DFT results

compound	symmetry	system	functional	result	experimental value
SrPtAl	P-6m2	-	r²SCAN	density of electronic states g(E) within roughly 0.4 eV on either side of the Fermi level 0.577 states/eV per atom	-
CdB21N21	P-6, no. 174	gap: G0W0	the Bethe-Salpeter equation (on r2SCAN's bands)	Bethe-Salpeter binding energy Eb of the first singlet exciton 1.168 eV; total oscillator strength of the lowest bright exciton 2.08 per nm³; first bright exciton's oscillator strength in its most strongly absorbed polarisation 3.1 per nm³; exciton singlet–triplet splitting 1655.1 meV	-
Na2PdCl6	R-3	(0001) surface	HSE06, with the vacuum from r2SCAN+rVV10	surface HSE06 ionisation potential (IP) 8.48 eV; EA (HSE06, most stable surface) 5.84 eV	-
sodium zinc antimonide (NaZnSb)	P4/nmm, no. 129	-	SevenNet-0 (machine-learned potential)	enthalpy of formation -0.3 eV/atom	-
indium gallium selenide (InGaSe2)	P-3m1, no. 164	two-dimensional (2D) nanosheet, 4 layers	MACE-MPA-0+D3(BJ) (machine-learned potential)	cleavage energy Ecl 0.3 J/m2	-
zincblende ZnO	-	-	PET-OMAD-S (machine-learned potential)	longitudinal sound velocity vl (polycrystalline) 5.823 km/s; isotropic aggregate VS 2.592 km/s; elastic-constant Debye temperature TD 382.6 K	ZnO (P63mc): longitudinal speed of sound 6350 m/s, transverse speed of sound 2945 m/s (single crystal, thickness shear mode), Debye temperature 440 K (calorimetric, adiabatic calorimetry below 20 K)
wurtzite ZnSe	P63mc	(10-10) surface, 3.4 Å film	LDA	surface electron affinity 3.4 eV	ZnSe (cubic, F-43m): surface electron affinity 4.09 eV
CsCl-type RuAl	-	at 2.5 GPa	GGA-PBE	density of electronic states g(E) within roughly 0.2 eV on either side of the Fermi level 0.799 states/eV per atom; Fermi-surface average of vF 5.531 10⁵ m/s; Drude plasma energy ħω_p averaged over directions 7.766 eV; directionally averaged resistivity–mean free path product 5.574 10⁻¹⁶ Ω m²	-